Formula  Space group  System  Theory  Result  measured
beta-zirconium nitride chloride  -  at 4.5 gigapascals  PBE+D3(BJ)  softest optical mode frequency at q = 0 (negative if unstable) 133.9 cm⁻¹; mean κ_lat (T = 300 K) 14.78 W/mK; 300 K lattice thermal conductivity (LTC) transverse to the c axis 20.03 W/mK; κ_L along the c axis at 300 K 4.263 W/mK; Tr(κ_L)/3 at 300 K with zero isotopic mass variance 15.81 W/mK  -
OsHg3  Pm-3m  -  DFT-r2SCAN  mass density 17.70 g/cc; energy above the lowest-energy combination of other phases 767 meV/atom; atomization energy per atom 1.61 eV per atom; density of states at the Fermi level 0.29 per eV per atom  -
aluminum arsenide (AlAs)  -  uniaxially strained by +0.5% along [111]  DFT-PBEsol  aggregate compressional wave velocity V_P 5.796 km s⁻¹; polycrystalline shear wave velocity 3.277 km s⁻¹; Debye temperature Θ_D from the average sound velocity 382.1 K  unstrained AlAs (F-43m): longitudinal speed of sound = 5.7 km/s (approximate, derived from GaAs/AlAs superlattice line frequencies with elastic model, along growth axis, Raman folded acoustic phonons); unstrained AlAs (sphalerite, F-43m): Debye temperature = 417 K
PbAs₂O₆  P-31m, trigonal  -  r2SCAN+rVV10  average electron effective mass 0.39 mₑ  -
α-quartz silica  P3₁21, trigonal  uniaxially strained by +2.4% along [0001]  PBEsol+D3  calculated smallest direct gap 5.989 eV  unstrained SiO2 (P42/mnm): optical gap = 8.75 eV (single crystal, 290 K, optical absorption threshold)
RbSnBr3  R3c  -  DFT-HSE06  calculated minimum vertical gap between the valence and conduction bands 2.73 eV  -
YTh2O  P-3m1  -  DFT-r2SCAN  maximum local moment m_max 0.04 μ_B; saturation magnetization 0.02 T; unsigned degree of spin polarisation at E_F 4 %; lowest energy among non-FM spin configurations, referenced to FM 42 meV per magnetic atom  -
BaPtSb  P-6m2  -  DFT-PBEsol  resistivity anisotropy ρ_max/ρ_min 10.11; phonon-limited electrical resistivity at 300 K in the lowest-resistivity direction 38.20 μΩ-cm; line resistivity at 8 nm linewidth and 300 K (square cross-section) 49.6 μΩ-cm  -
barium aluminum antimonide Ba₃AlSb₃  Cmce, orthorhombic  -  r2SCAN+rVV10  mass density 4.96 g/cc; energy above the lowest-energy combination of other phases -29 meV/atom; atomization energy per atom 3.82 eV per atom  density = 4.998 g/cm³ (orthorhombic, calculated from the unit cell, X-ray diffraction)
sodium monouranate (Na₂UO₄)  Cmmm, orthorhombic  -  r2SCAN+rVV10  atomic volume 16 Å³/atom  Na2UO4 (Pccn): volume = 14.49 Å³/atom (diffraction)
Nd4Hf3O12  P-1  temperature: 300  Boltzmann equation in PET-OMat, on a structure that the potential relaxed and DFT didn't  relative weight of the Wigner coherence term in κ_lat at 300 K (BTE with an ML interatomic potential) 11 %; 4ph share of the total scattering rate of heat-carrying phonons at 300 K (phonon BTE with an ML potential) 6 %; MLIP-BTE mean free path Λ_50 at 50% thermal conductivity accumulation at 300 K 37.0 nm  -
perovskite-type Sc₃InB  -  -  r2SCAN+rVV10  enthalpy of formation -0.5 eV per atom  -